First-principles data

YNbO4 (001) surface in P2/c, No. 13, 10.5 Å film | HSE06@PBE | theoretical minimum direct band gap 5.614 eV; vs lab value: YNbO4 (C2/c): optical gap 4.4 eV (at an unstated temperature, from Tauc plots of transmittance, on a single crystal)
rhombohedral BaTiO3 in R3m, No. 160 | DFT-HSE06 | theoretical minimum direct band gap 4.041 eV; vs lab value: BaTiO3 (tetragonal, P4mm): smallest direct gap 3.05 eV (single crystal, 298 K, from k^2 extrapolation, optical absorption edge)
Ba2TiSnO6 in P4/mmm, No. 123 | DFT-PBEsol | theoretical minimum direct band gap 1.925 eV
fluorite-type SrCl2 in Fm-3m, +2% biaxial strain in the (001) plane | HSE06@PBE | theoretical minimum direct band gap 6.720 eV; vs lab value: unstrained SrCl2 (Fm-3m): band gap 7.5 eV